Measured properties

compound, source, unit cell volume [Å³]
"TiPt8 (I4/mmm, Z = 2, diffraction)", measured, 269.2
"Re (hcp, P63/mmc, 2 atoms per cell, 298 K)", measured, 29.42
"TiCr2 (β, C14, MgZn2 type, P63/mmc, Z = 4)", measured, 167.6
"TiCdO3 (Pnma, Z = 4, X-ray diffraction)", measured, 219.1
"NiZn (β, cP2, Pm-3m, Z = 1)", measured, 24.9
"Cs2KRhF6 (elpasolite, Fm-3m, Z = 4, powder)", measured, 741
"Ca4Sb2O (I4/mmm, 14 atoms per cell, diffraction)", measured, 357.5
"Rb2NbCl6 (K2PtCl6 type, Fm-3m, 36 atoms per cell)", measured, 1014
"NiIn2S4 (inverse spinel, Fd-3m, 56 atoms per cell)", measured, 1153
"SrLiAs (Pnma, 12 atoms per cell, X-ray diffraction)", measured, 277.6
"CuAsS (Pnma, Z = 4, 298 K, diffraction)", measured, 232.2
"SrTiO3 (tetragonal, I4/mcm, Z = 4, below 105 K)", measured, 236.7
"Y2Sn5Rh3 (Cmc21, Z = 4, diffraction)", measured, 822.8
"Tb2InGe2 (P4/mbm, 10 atoms per cell, 120 K, diffraction)", measured, 225
"Tb3Ni13B2 (P6/mmm, Z = 1, diffraction)", measured, 231.4
"Cu3Pd (P4mm, 28 atoms per cell, diffraction)", measured, 353.1
"EuCd2As2 (trigonal CaAl2Si2-type, P-3m1, 5 atoms per cell, single crystal, 300 K, single-crystal x-ray diffraction)", measured, 125.1
"BaNbO3 (perovskite, Pm-3m, Z = 1, second of two samples, powder diffraction)", measured, 68.59
"FeTa2O6 (tetragonal, FeTa2O6 type, P42/mnm, 18 atoms per cell)", measured, 205
"NpAs (NaCl type, Fm-3m, Z = 4)", measured, 199.1
"CoFe2O4 (Fd-3m, Z = 8, 298 K, powder XRD)", measured, 590.4
"GdPt2 (Fd-3m, 24 atoms per cell, diffraction)", measured, 444.9
"MgFe2O4 (spinel, Fd-3m, Z = 8, ceramic, slowly cooled (annealed), X-ray powder diffraction)", measured, 586.8
"Pd3Pb (Pm-3m, 4 atoms per cell, single crystal, powder X-ray diffraction)", measured, 65.73